DFT results

Within r²SCAN, orthorhombic LuNiC2 (Amm2, No. 38) is found to have a lutetium 5d density of states at the Fermi energy per eV per lutetium atom of 0.32, a lutetium 4f density of states at the Fermi energy per eV per lutetium atom of 0.002, a nickel 3d density of states at the Fermi energy per eV per nickel atom of 0.26 and a carbon 2p density of states at the Fermi energy per eV per carbon atom of 0.13.

Within r²SCAN, WCo2Rh (Amm2) is found to have a tungsten 5d density of states at the Fermi energy per eV per tungsten atom of 0.35, a cobalt 3d density of states at the Fermi energy per eV per cobalt atom of 0.57 and a rhodium 4d density of states at the Fermi energy per eV per rhodium atom of 0.32.

HfTi2C2N (P3m1) was studied in r²SCAN, where its computed band gap equals 0.00 eV.

tetragonal Pd6CuAg (P4/mmm, No. 123) was studied in r²SCAN, where its ε1 at 633 nm equals -12 and its imaginary part of the dielectric constant at a wavelength of 633 nm equals 17.

orthorhombic Sn2SSe (Pmc2_1, No. 26) was studied in r2SCAN+rVV10, where its conduction-band effective mass equals 0.25 mₑ.

Interstitial H in Ba3Sc4O9 (R-3m) (in the growth that favours it most) was studied in r2SCAN with HSE06 band edges, where its energy of formation for net charge +1 with the electron chemical potential at the VBM equals -1.35 eV and its energy of formation for net charge -1 with the electron chemical potential at the VBM equals 4.66 eV.

Within r²SCAN, recoil-free γ-ray resonance absorption by ruthenium-99 in tetragonal Y5Ru2Rh (I4/mcm, No. 140) is found to have a Ru isomer shift δ (vs. Ru metal) of 0.21 mm/s, a quadrupole coupling eQV_zz at the Ru site of 0.06 mm/s, a Vzz at the Ru nucleus of 0.78 ×10²¹ V/m² and a ruthenium electric field gradient (EFG) asymmetry parameter of 0.01.

monoclinic AuAsS (P2_1/m, No. 11) was studied in HSE06 with spin-orbit coupling, where its HSE06 spin splitting at the conduction band minimum equals 0.000 meV, its HSE06 band gap including spin-orbit coupling equals 0.44 eV, its VB-edge spin splitting Δv from HSE06 equals 0.000 meV, its linear-in-k spin-splitting parameter of the valence band edge from HSE06 equals 0.00 eV Å, its linear spin-splitting coefficient at the conduction band minimum (HSE06) equals 0.00 eV Å and its HSE06 lowest direct band gap minus fundamental band gap, both including spin–orbit coupling equals 0.38 eV.

A nitrogen self-interstitial in gamma-Sn3N4 was studied in r2SCAN with HSE06 band edges (remark: further charges may be stable), where its number of singly occupied orbitals in the +3 charge state equals 0.00, its number of singly occupied orbitals in the +2 charge state equals 1 and its number of singly occupied orbitals in the +1 charge state equals 2.

In the lab, unstrained AlSb (F-43m) shows a highest zone-centre phonon of 319 cm⁻¹ (infrared reststrahlen reflectivity). Within GGA-PBEsol, AlSb (F-43m) (-1.2% biaxial strain in the (001) plane) (remark: without LO-TO splitting) is found to have a highest Γ-point phonon frequency of 318 cm^-1.

hexagonal BaIr2Ga9 (P6/mmm, No. 191) was studied in r²SCAN, where its computed band gap with SOC equals 0.00 eV.

La3Fe2Sn7 (Cmmm) was studied in r²SCAN, where its D(E) averaged from about 0.4 eV below to about 0.4 eV above EF equals 0.578 states/eV per atom, its spin polarisation near the Fermi level equals -36.01 % and its largest local spin magnetic moment μ_spin equals 2.107 μ_B.

rhombohedral K2MgRh2O6 (R-3, No. 148) was studied in r²SCAN, where its size of the Mg NMR quadrupolar coupling CQ equals 3.53 MHz, its position of the highest-frequency peak in the magnesium NQR spectrum equals 1.06 MHz, its Vzz at the Rh nucleus equals 4.49 ×10²¹ V/m², its rhodium electric field gradient (EFG) asymmetry parameter equals 0.00, its Vzz at the O nucleus equals -7.06 ×10²¹ V/m² and its oxygen electric field gradient (EFG) asymmetry parameter equals 0.58.

Within HSE, tetragonal CuBS2 (I-42d, No. 122) is found to have a BTE-calculated a-axis lattice thermal conductivity κL at T = 300 K at the HSE06 level of 10.24 W/m·K, a lattice thermal conductivity along the b axis at 300 K from the Boltzmann transport equation with HSE06 of 10.24 W/m·K, a c-axis κl at T = 300 K obtained by solving the BTE at the HSE06 level of 12.04 W/m·K, a mean free path above which phonons carry half of the heat at 300 K (Boltzmann transport, HSE06) of 220.4 nm, an isotopically pure mean κL at 300 K (HSE06, BTE) of 11.00 W/m·K and a four-phonon scattering rate normalized to the total rate for heat-carrying phonons at 300 K (BTE at the HSE06 level) of 9.0 %.

A lithium atom occupying a copper lattice site in cubic CaCu6O8 (Fm-3m, No. 225) (site fraction 1/24) was studied in r²SCAN (remark: doubtful: a missing or small moment may come from starting with too little spin, or none), where its D(E) averaged from about 0.4 eV below to about 0.4 eV above EF equals 0.428 states/eV per atom.

monoclinic CsYTiSe4 (P2_1/m, No. 11) was studied in r2SCAN+rVV10, where its electron density-of-states effective mass equals 3.0 mₑ, its effective conduction band density of states (300 K) equals 1.3e+20 per cm³, its energy difference between the first and second conduction bands equals 0.07 eV, its mh equals 1.2 mₑ, its valence band DOS mass equals 2.7 mₑ and its VB effective density of states at 300 K equals 1.1e+20 per cm³.

Within r2SCAN+rVV10, triclinic C18H8Cl2F3N5O2 (P-1, No. 2) is found to have a closest C–Cl contact distance of 1.72 angstrom.

Within HSE, interstitial Al in LaAlO3 (Cmcm) is found to have an ε(+3/+1) − Ev of 4.39 eV and an Ec − ε(+3/+1) of 1.69 eV.

Within r²SCAN, LaNiRhAl2 (P4/nmm) is found to have a worst-axis ρ0λ of 30.6 ×10⁻¹⁶ Ω m².

Within r2SCAN shifted to the HSE06 gap, AgInTeS4 (Imma) is found to have a computed absorption onset relative to the band gap of 0.31 eV, a direct absorption onset at α = 10 μm⁻¹ of 2.20 eV, an optical absorption coefficient for vertical transitions at a wavelength of 589 nm of 6.4 per μm and an ideal PCE at 0.5 μm absorber thickness (direct transitions only) of 23.3 %.

Within r²SCAN, rhombohedral Ba6PtAgAu2 (R3, No. 146) is found to have a Ba 5p electron count per atom (filled states) of 6.0, a barycentre of the filled part of the Ba 5p band referenced to the Fermi energy of -14.39 eV, a Pt 5d electron count per atom (filled states) of 9.5, a barycentre of the filled part of the Pt 5d band referenced to the Fermi energy of -2.98 eV, an Ag 4d electron count per atom (filled states) of 9.9 and a barycentre of the filled part of the Ag 4d band referenced to the Fermi energy of -5.01 eV.

Within HISS+SOC, tetragonal Sc2SiSe (P4/mmm, No. 123) is found to have a computed band gap of 0.00 eV.

glassy Si0.58La0.3Ca0.12O1.73 was studied in r²SCAN (remark: a learned potential made the glass), where its εs equals 10.6.

orthorhombic NaCdPO4 (Pnma, No. 62) was studied in r²SCAN, where its E_hull equals 0.0 meV/atom, its crystal binding energy relative to isolated atoms equals 4.63 eV per atom and its crystallographic density Dx equals 4.29 g/cc.